Calculated properties

Within HSE06 + SOC, conduction-band electrons in hexagonal CaZnSi (space group P6_3/mmc) is found to have a thermopower S with 1e+18 carriers/cm³ at 300 K of -23 μV/K, a thermopower S with 1e+19 carriers/cm³ at 300 K of -25 μV/K, a thermopower S with 1e+20 carriers/cm³ at 300 K of -39 μV/K and a thermopower S with 1e+21 carriers/cm³ at 300 K of -57 μV/K. Measurements on IrAs3 (Im-3) find a volume of 18.97 Å³/atom (diffraction). Within r2SCAN+rVV10, IrAs3 (space group Im-3) is found to have an atomic volume of 19.1 Å³/atom. Within DFT-PBEsol, TiSi2-type TiGe2 (-1% (100) biaxial strain) is found to have a lowest zone-center optical phonon frequency (negative if imaginary) of 93.26 cm-1. T′-Nd2CuO4 was studied in revTPSS, where its E_f equals -2.59 eV atom⁻¹.